Formula  Space group  Case  observed  Method  Remark  Formation energy [eV per atom]
AgAl(S0.625Se0.375)2  I-42d, no. 122  randomly mixed alloy  -  r²SCAN  -  -0.84
Rb2Po5  C2/m, no. 12  -  -  r²SCAN+rVV10  -  -0.56
Sr-Ti-Pd compound SrTiPd6  P4/mmm, no. 123  -  -  r²SCAN  -  -0.52
bismuth oxyselenide  I4/mmm, no. 139  -  formation enthalpy -0.907 eV per atom (at 298 K, from decomposition pressures)  HSE  -  -0.90
Zn4AtI7  Cm, no. 8  -  -  r²SCAN  doubtful: it includes the strain energy of another functional's geometry  -0.72
SrHgS2O8  R-3, no. 148  -  -  r²SCAN  -  -1.79
V-Fe-Co-In compound VFeCoIn  F-43m, no. 216  -  -  r²SCAN  not the ground state; doubtful  0.10
La2VWN4 (lanthanum vanadium tungsten nitride)  Pmma, no. 51  2 + 2 superlattice  -  HSE  -  -1.13
Sr-Ag compound Sr2Ag  C2/m, no. 12  -  -  r²SCAN  -  -0.19
Nb-Rh-Ga compound NbRh6Ga  P4/mmm, no. 123  -  -  GGA-PBEsol  -  -0.45
CuHgZnAlTe4  I-4, no. 82  -  -  r²SCAN+rVV10  -  -0.37
ordered MgZr0.5Ti0.5O3  P4/mmm, no. 123  -  -  revTPSS  -  -2.50
Ca4V3O7 (calcium vanadium oxide)  R-3, no. 148  -  -  HSE  -  -2.75
V-Rh-Pt compound V2RhPt  P4/mmm, no. 123  -  -  r²SCAN  -  -0.54
Y2MnAg  P4/mmm  -  -  r²SCAN  -  -0.16
Cs9Tl4O3  I23  -  -  r²SCAN  -  -0.71
ordered Mg0.5Zn0.5Be3O4  I-4m2, no. 119  -  -  r²SCAN  -  -2.70
Ge2SbSe3  P21/m, no. 11  -  -  r²SCAN+rVV10  -  -0.15
SrRe3OsSi2  Amm2  -  -  r²SCAN  -  -0.30
silver chromite  P2/c, no. 13  -  -  r²SCAN+U  -  -1.65
ZrIrGe (zirconium iridium germanide)  P-62m, no. 189  -  -  HSE  doubtful: it includes the strain energy of another functional's geometry  -1.06
SnSiC  Cm, no. 8  -  -  HSE  -  0.61
ordered Al0.25Ga0.75N  Amm2, no. 38  -  -  MACE-MPA-0 (machine-learned potential)  -  -0.72
MnNi2Al4  R-3m  -  -  SevenNet-0 (machine-learned potential)  -  -0.51